Formula & Symmetry & System & Method & Result & experimental value \\
\hline
LaCoIn5 & P4/mmm & - & DFT (PBE) & net moment 0.00 μB/atom & - \\
CaFeSi2O6 & C2/c & -1.5% uniaxial strain along [001] & r2SCAN meta-GGA & largest spin moment on one atom 3.678 μB; energy relative to the unstrained cell 1.264 meV/atom; uniaxial stress, positive in tension -2.525 GPa & - \\
Ga2PSb & I-42d & on the lattice of Ga2PAs & HSE06 hybrid DFT & calculated smallest direct gap 1.689 eV & - \\
stishovite (SiO$_2$) & P4$_2$/mnm & at 4 GPa & B3LYP & calculated band gap 8.06 eV & SiO2 (P42/mnm) at ambient pressure: optical gap 8.75 eV (single crystal, 290 K, optical absorption threshold) \\